First-principles data

Zn2GeO4 in R-3 by DFT (LDA) -> a-axis length 14.081 Å, c-axis lattice parameter 9.394 Å [experiment: a = 14.27, c = 9.581 Å (diffraction)]